DFT results

| crystal | symmetry | system | theory | result | observed |
|---|---|---|---|---|---|
| WMoIrAg | Pmm2 | - | DFT (r2SCAN) | V/N 15 Å³/atom | - |
| TiIr$_3$ | I4/mmm | - | DFT (PBEsol) | density of states within about 0.2 eV of the Fermi energy 0.727 states/eV per atom; Fermi-surface average of v$_F$ 3.864 10⁵ m/s; modulus of rigidity (Hill average) 188.5 GPa; Young's modulus (Voigt–Reuss–Hill average) 472.9 GPa; second-order elastic constant C$_{11}$ 495.4 GPa; second-order elastic constant C$_{12}$ 236.5 GPa | - |
| SrLaCu$_2$O$_6$ | Fm-3m | wavelength: 633, thickness: 10 | DFT (r2SCAN) | colour coordinate a* 0.00; color coordinate b* -1; chroma √(a*² + b*²) 1; integrated solar absorptance A$_{sol}$ of an optically flat surface 39 %; T$_{vis}$ (daylight, 10 nm thick film) 50 %; width of the energy window where the principal components of Re ε differ in sign 0.00 eV | - |
| Cr$_3$TeIBr$_6$ | P3m1 | - | r2SCAN+rVV10 | V/N 28 Å³/atom | - |
| rutile tin dioxide | P4$_2$/mnm | +2.25% biaxial strain in the (001) plane | rigid-ion Morse (force field) | V/N 12 Å³/atom | unstrained SnO2 (P42/mnm): volume 11.92 Å³/atom (diffraction) |
| BaOsCl$_6$ | P-1 | - | r2SCAN+rVV10 | net spin moment 0.0 Bohr magnetons per atom | - |
| ordered MnBr$_{1.5}$Cl$_{0.5}$ | P2$_1$ | - | r2SCAN+U+rVV10 | V/N 25 Å³/atom | - |
| monoclinic NaSbS2 | C2/c | - | G₀W₀@r2SCAN (with r2SCAN's spin-orbit coupling added) | calculated spin-orbit-corrected G0W0 minimum direct gap 1.72 eV; calculated direct QP gap minus fundamental QP gap (G_0W_0, SOC included) 0.00 eV | - |
| Sr$_3$BiMn$_3$N$_3$ | Fmmm | - | DFT (r2SCAN) | maximum local magnetic moment 3.36 Bohr magnetons; μ_0M_s 0.00 T | - |
| SrRh | Cmcm | - | DFT (PBE) | theoretical density 5.63 g/cm^3; energy relative to the most stable decomposition products 9 meV/atom; E$_{coh}$ per atom 3.88 eV per atom; N(E$_F$) 0.76 per eV per atom | - |
| Bi$_4$Cl$_3$F | Cm | - | r2SCAN+D4 | theoretical density 6.49 g/cm^3; energy relative to the most stable decomposition products 100 meV/atom | - |
| YHg | Pm-3m | - | DFT (r2SCAN) | density of states within about 0.2 eV of the Fermi energy 0.762 states/eV per atom; Fermi-surface average of v$_F$ 4.829 10⁵ m/s; modulus of rigidity (Hill average) 30.62 GPa; Young's modulus (Voigt–Reuss–Hill average) 80.62 GPa; second-order elastic constant C$_{11}$ 100.6 GPa; second-order elastic constant C$_{12}$ 59.40 GPa | - |
| Li2WO4 | I-4 | - | DFT (PBE) | net spin moment 0.0 Bohr magnetons per atom | - |
| ZrTeO4 | P2/c | - | DFT (r2SCAN) | net spin moment 0.0 Bohr magnetons per atom | - |
| SrZn$_2$ | P6$_3$/mmc | - | DFT (r2SCAN) | ΔE$_f$ -0.2 eV per atom | - |
| B1 niobium monocarbide | - | at 2.5 GPa | DFT (PBE) | density of states within about 0.2 eV of the Fermi energy 0.377 states/eV per atom; Fermi-surface average of v$_F$ 7.872 10⁵ m/s; ħω_p (directional average) 7.360 eV; product of resistivity and electron mean free path, averaged over directions 7.229 10⁻¹⁶ Ω m² | - |